Simulation summary

Q: What does revPBE+D3 give for CsO (P63/mmc, no. 194)?
A: The mean atomic volume is 26.2 Å³/atom.
As measured, CsO (Immm) has a volume of 26.11 Å³/atom (diffraction).